DFT results

## K₂CuAuCl₆ (space group I4/mmm)
hybrid DFT (HSE06) results
calculated least direct gap: 0.61 eV
calculated band gap with spin-orbit coupling: 0.56 eV
calculated least direct gap with spin-orbit coupling: 0.66 eV

## GaSiO3 (space group P-31m)
hybrid DFT (HSE06) results
calculated least direct gap: 5.41 eV
density: 4.24 g/cm³
energy above competing phases: 63 meV/atom

## Rb₂CeBiSe₄ (space group P2/m)
r2SCAN+rVV10 results
calculated least direct gap: 0.73 eV

## YHSe (space group P-6m2)
hybrid DFT (HSE06) results
calculated least direct gap: 2.73 eV
calculated band gap with spin-orbit coupling: 2.29 eV

## K₃PaSi₂O₈ (space group P3̄m1)
hybrid DFT (HSE06) results
calculated least direct gap: 4.32 eV
calculated band gap with spin-orbit coupling: 4.20 eV
calculated least direct gap with spin-orbit coupling: 4.21 eV

## NaInCr₂O₈·2H₂O (space group C2/m)
hybrid DFT (HSE06) results
calculated least direct gap: 4.09 eV
calculated band gap with spin-orbit coupling: 4.09 eV

## GeRuS (space group Pmn2₁)
GW (G0W0@r2SCAN) results
calculated least direct gap: 1.23 eV
quasiparticle weight at valence top: 0.75
quasiparticle weight at conduction bottom: 0.74
calculated band gap with spin-orbit coupling: 0.96 eV
calculated least direct gap with spin-orbit coupling: 1.19 eV

## Nd₃Si₂S₈I (space group C2/c)
hybrid DFT (HSE06) results
remark: 4f levels left out
calculated least direct gap: 3.52 eV
calculated band gap with spin-orbit coupling: 3.42 eV
calculated least direct gap with spin-orbit coupling: 3.44 eV

## ilmenite-type zinc tin trioxide
hybrid DFT (HSE06) results
calculated least direct gap: 3.44 eV
experiment: band gap = 3.7 eV (powder, optical absorption)

## Zn₃As₂ (trizinc diarsenide) (space group P4₂/nmc)
PBE0 results
calculated least direct gap: 1.17 eV
experiment: Zn3As2 (I41/acd): band gap = 1.0 eV

## C8H10K2O10 (space group P21/c)
hybrid DFT (HSE06) results
calculated least direct gap: 6.27 eV
calculated band gap with spin-orbit coupling: 6.27 eV

## scrutinyite (plumbic oxide)
hybrid DFT (HSE06) results
calculated least direct gap: 0.20 eV
calculated band gap with spin-orbit coupling: 0.22 eV
calculated least direct gap with spin-orbit coupling: 0.22 eV
experiment: PbO2 (β, P42/mnm): optical gap = 1.7 eV

## FePO₄ (ferric orthophosphate) (space group I4̄)
r2SCAN+U results
calculated least direct gap: 3.34 eV

## AcAgO2 (space group P63/mmc)
hybrid DFT (HSE06) results
calculated least direct gap: 4.10 eV
calculated band gap with spin-orbit coupling: 3.77 eV
calculated least direct gap with spin-orbit coupling: 3.95 eV

## Tl₂YGaBr₆ (space group R3)
hybrid DFT (HSE06) results
calculated least direct gap: 3.63 eV
calculated band gap with spin-orbit coupling: 3.44 eV
calculated least direct gap with spin-orbit coupling: 3.48 eV

## C₇H₅N₃O (space group P2₁/c)
hybrid DFT (HSE06) results
calculated least direct gap: 3.48 eV
calculated band gap with spin-orbit coupling: 3.48 eV

## C₁₆H₂₄CoN₂O₁₄S₂ (space group P1̄)
hybrid DFT (HSE06) results
calculated least direct gap: 2.34 eV

## jeppeite (potassium hexatitanate) (space group C2/m)
hybrid DFT (HSE06) results
calculated least direct gap: 4.59 eV
experiment: band gap = 3.5 eV (powder)

## Ba2AlCrTe5 (space group Cmc21)
hybrid DFT (HSE06) results
calculated least direct gap: 1.12 eV
calculated band gap with spin-orbit coupling: 0.57 eV

## InB₃O₆ (space group C2)
hybrid DFT (HSE06) results
calculated least direct gap: 5.59 eV
calculated band gap with spin-orbit coupling: 5.29 eV
density: 3.36 g/cm³
energy above competing phases: 18 meV/atom

## CaThCl₆ (space group R3̄)
hybrid DFT (HSE06) results
calculated least direct gap: 6.51 eV
calculated band gap with spin-orbit coupling: 6.35 eV
calculated least direct gap with spin-orbit coupling: 6.48 eV

## Fr₂EuCl₄ (space group I4/mmm)
hybrid DFT (HSE06) results
calculated least direct gap: 2.61 eV
calculated band gap with spin-orbit coupling: 2.31 eV

## Ag2WSe4 (space group I-42m)
hybrid DFT (HSE06) results
calculated least direct gap: 2.01 eV

## TiGe₂F₈ (space group Pc)
hybrid DFT (HSE06) results
calculated least direct gap: 4.32 eV
calculated band gap with spin-orbit coupling: 4.31 eV

## Ca₃SiSe₅ (space group R3m)
DFT (r2SCAN) results
calculated least direct gap: 2.81 eV

## VPS₄ (space group P1̄)
r2SCAN+rVV10 results
calculated least direct gap: 1.30 eV

## Ca₂Gd₂NiMnO₈ (space group Cm)
r2SCAN+U results
calculated least direct gap: 1.84 eV

## half-Heusler ZrRhBi
DFT (r2SCAN) results
calculated least direct gap: 1.47 eV
calculated band gap with spin-orbit coupling: 1.08 eV

## CaLaON (space group Pmma)
hybrid DFT (HSE06) results
calculated least direct gap: 2.36 eV
calculated band gap with spin-orbit coupling: 2.31 eV

## NaCl·H₂O (space group Pmma)
hybrid DFT (HSE06) results
calculated least direct gap: 6.63 eV
calculated band gap with spin-orbit coupling: 6.57 eV

## CsMgZn₃As₂P (space group Pmm2)
hybrid DFT (HSE06) results
calculated least direct gap: 0.95 eV
calculated band gap with spin-orbit coupling: 0.89 eV

## Na₆HgBr₆Cl₂ (space group Fm3̄m)
hybrid DFT (HSE06) results
calculated least direct gap: 3.09 eV
calculated band gap with spin-orbit coupling: 3.05 eV
calculated least direct gap with spin-orbit coupling: 3.05 eV